compound & symmetry & case & experiment & theory & remark & top optical phonon [cm⁻¹] \\
\hline
KYS2 & No. 166 & ε_biax = +2% in the (11-20) plane & - & HSE06 & without LO-TO splitting & 268 \\
SiSe2 (silicon diselenide) & No. 14 & - & SiSe2 (bulk chain structure of edge-sharing tetrahedra, Ibam): highest zone-centre phonon 515 cm⁻¹ (Raman) & r2SCAN+rVV10 & without LO-TO splitting & 481 \\
CsC2O2 & No. 12 & - & - & PBEsol & without LO-TO splitting & 1774 \\
Ga2PSb & No. 8 & - & - & PET-OMAD-S (machine-learned potential) & without LO-TO splitting & 346 \\
Sc4RuCo & I422 & - & - & SOGGA & without LO-TO splitting & 259 \\
InGaSb2 & P3m1 & - & - & PBEsol & without LO-TO splitting & 204 \\
Sr2FeSbO6 & No. 12 & - & - & r2SCAN+U & without LO-TO splitting & 763 \\
NbW & No. 227 & uniaxially strained by -3% along [001], zero transverse strain & - & PET-OMat-S (machine-learned potential) & without LO-TO splitting & 256 \\
Pb2SnS2Te & P-3m1 & - & - & PET-OMAD-S (machine-learned potential) & without LO-TO splitting & 197 \\
InBAl6N8 & No. 156 & - & - & PET-MAD-S 1.6 (machine-learned potential) & without LO-TO splitting & 1138 \\
InAlS2 & No. 15 & - & - & PBEsol & without LO-TO splitting & 493 \\
Ta2CoAl3 & No. 166 & uniaxial [11-20] strain of -0.5% & - & r2SCAN & without LO-TO splitting & 562 \\
SrCaMgP2 & Cmc21 & - & - & PBEsol & without LO-TO splitting & 349 \\
LaAgO3 & No. 57 & - & - & r2SCAN & without LO-TO splitting & 644 \\
Ba2RuAlO6 & Fm-3m & - & - & r2SCAN & not the ground state; doubtful: the differences between the cells may be largely numerical noise or rounding; without LO-TO splitting & 724 \\
CdHg4STe4 & Imm2 & - & - & PET-OMAD-S (machine-learned potential) & without LO-TO splitting & 232 \\